Calculated properties

According to PET-MAD, anharmonic (SCPH), at 300 K, on a structure that the potential relaxed and DFT didn't, Cs2GeF6 (cesium hexafluorogermanate) [Fm-3m, #225] (temperature: 300) has a volume at 300 K by SCPH in a learned potential of 20.90 Å³ per atom and a vibrational entropy at 300 K by SCPH in a learned potential of 279.9 J/(mol K). As measured, it has a volume of 20.18 Å³/atom (diffraction). According to DFT-LDA, CaCl2 (calcium chloride) [Fm-3m, #225] has a lowest optical phonon at the zone centre (negative if imaginary) of 176.4 cm⁻¹, a mean linear thermal expansion coefficient at 300 K of 21.86 10⁻⁶/K, a mean Grüneisen parameter at 300 K of 1.946, a heat capacity at constant pressure at 300 K of 73.56 J/(mol K) and an entropy at 298.15 K of 100.89 J/(mol K). Measurements on CaCl2 (Pnnm) find a linear thermal expansion coefficient of 22.3 10⁻⁶/K (300 to 463 K), a heat capacity of 72.59 J/(mol K) and a standard entropy of 105 J/(mol K) (298 K).